## yttrium dodecaboride (Fm-3m)
r2SCAN results
net magnetic moment μ: 0.0 μB/atom

## BiInO₂ (R-3m)
r2SCAN results
formation energy from the elements: -1.4 eV atom⁻¹

## YHfSi (P4/nmm)
r2SCAN results
average atomic basin volume of yttrium from Bader analysis: 17.4 Å³
average atomic basin volume of hafnium from Bader analysis: 18.6 Å³
average atomic basin volume of silicon from Bader analysis: 31.4 Å³

## double perovskite LiBa₂ReO₆ (Fm-3m)
r2SCAN results
centroid of the Li-projected phonon DOS: 272 cm-1
centroid of the Ba-projected phonon DOS: 102 cm-1
centroid of the Re-projected phonon DOS: 198 cm-1
centroid of the O-projected phonon DOS: 414 cm-1

## BaFe2P2 (I4/mmm)
r2SCAN results
400–700 nm absorption cross section per volume of a sphere in water in the small-particle limit: 18 μm²/μm³
700–1350 nm absorption cross section per volume of a sphere in water in the small-particle limit: 3.8 μm²/μm³

## δ-caesium lead iodide (Pnma)
r2SCAN+rVV10 results
formation energy from the elements: -1.2 eV atom⁻¹
lab value: formation enthalpy = -538.9 kJ/mol (solution calorimetry in DMSO)

## pyrochlore-type lanthanum zirconate, V_{La}⁰, at the La-rich extreme
r2SCAN results
defect formation energy: 13.4 eV

## C3H12N12O2 (P-1)
r2SCAN+rVV10 results
hull distance: 370 meV per atom
atomisation energy per atom: 3.97 eV atom⁻¹
density: 1.66 g/cm³

## HfTiSi₂O₈ (I-4m2)
HSE06 results
theoretical minimum direct band gap: 4.38 eV
theoretical electronic band gap Eg with SOC included: 4.24 eV
theoretical spin-orbit-corrected direct band-gap energy: 4.38 eV

## GaSi₃C₃N (Pm), (013) surface
r2SCAN results
surface formation energy: 2.6 J m-2

## CsLi2HoI6 (R-3)
r2SCAN+rVV10 results
electron effective mass in the ab plane: 1.4 mₑ
c-axis electron effective mass: 13 mₑ

## Zr₄Os₂N (Fd-3m)
r2SCAN results
volume per atom: 17 Å3/atom

## MgFe₂PdO₆ (R3)
r2SCAN+U and HSE06 results
static relative permittivity: 16

## Ga₄NPAs₂ (P-4m2)
r2SCAN results
frequency of the lowest Γ-point optical mode (negative values denote imaginary frequencies): 73.15 cm-1
average lattice thermal conductivity at room temperature: 14.46 W m-1 K-1
κph(300 K) perpendicular to the c axis: 15.12 W m-1 K-1
c-axis lattice thermal conductivity at room temperature: 13.13 W m-1 K-1
Tr(κL)/3 at room temperature with zero isotopic mass variance: 14.63 W m-1 K-1

## NaBiHf₂O₆ (Imm2)
MS2 results
remark: doubtful: it includes the strain energy of another functional's geometry
formation energy from the elements: -2.8 eV atom⁻¹

## Na₂YBiS₄ (P2/m)
r2SCAN results
density of states effective mass for electrons: 0.78 mₑ
conduction-band effective DOS at room temperature: 1.7e+19 cm⁻³
ΔE to next CB: 0.27 eV
valence-band hole effective mass: 0.68 mₑ
hole density-of-states effective mass: 0.97 mₑ
effective density of states for holes at room temperature: 2.4e+19 cm⁻³

## a-SiO₂/largely crystalline HfO₂ stack with a dipole layer of 50% Gd/50% Sc oxide, 3.6×10¹⁴ cations cm⁻²
r2SCAN with HSE06's opening results
remark: a learned potential made the glass; this method failed its lab check; 4f levels left out
theoretical slab band gap: 4.992 eV

## BaSr₃Ge₂ (Pmc2₁), absolute temperature 300 K
r2SCAN results
a-axis lattice thermal conductivity of a single 100 nm grain: 0.78 W m-1 K-1
lattice thermal conductivity along the b axis within a single 100 nm grain: 0.76 W m-1 K-1
grain-interior phonon thermal conductivity parallel to c at 100 nm grain size: 0.71 W m-1 K-1

## Ga3PAsSb (P3m1), +2% uniaxial strain along [0001], other dimensions held
PBEsol results
strain energy per atom: 3.643 meV per atom
longitudinal stress in uniaxial tension (+) or compression (−): 2.596 GPa

## ZrRhCuSi₂ (F222)
PBEsol+DMFT results
maximum long-time d-shell magnetic moment in the paramagnetic phase: 0.051 μ_B
highest instantaneous on-site magnetic moment of the d electrons: 1.130 μ_B
quasiparticle mass enhancement 1/Z: 1.026

## LiH4F5 (I4/m)
r2SCAN+rVV10 results
theoretical minimum direct band gap: 8.61 eV

## YRhZn₁₁ (C2/m)
r2SCAN results
stiffness coefficient c44: 78.2 GPa
stiffness coefficient c55: 52.4 GPa
stiffness coefficient c66: 41.9 GPa
stiffness coefficient c15: -2.8 GPa
stiffness coefficient c25: -0.6 GPa
stiffness coefficient c35: 9.7 GPa

## Ca6Au2N3Cl (P-3m1)
r2SCAN results
formation energy from the elements: -1.2 eV atom⁻¹

## Ru-1212 (Ru-1212) (P4/mbm)
r2SCAN+U results
EFG tensor eigenvalue Vzz for Sr: 1.44 ×10²¹ V/m²
Sr quadrupolar asymmetry parameter ηQ: 0.44
absolute value of the nuclear quadrupole coupling constant of strontium: 10.6 MHz
highest ν_NQR(Sr): 1.74 MHz
EFG tensor eigenvalue Vzz for Gd: -7.29 ×10²¹ V/m²
Gd quadrupolar asymmetry parameter ηQ: 0.20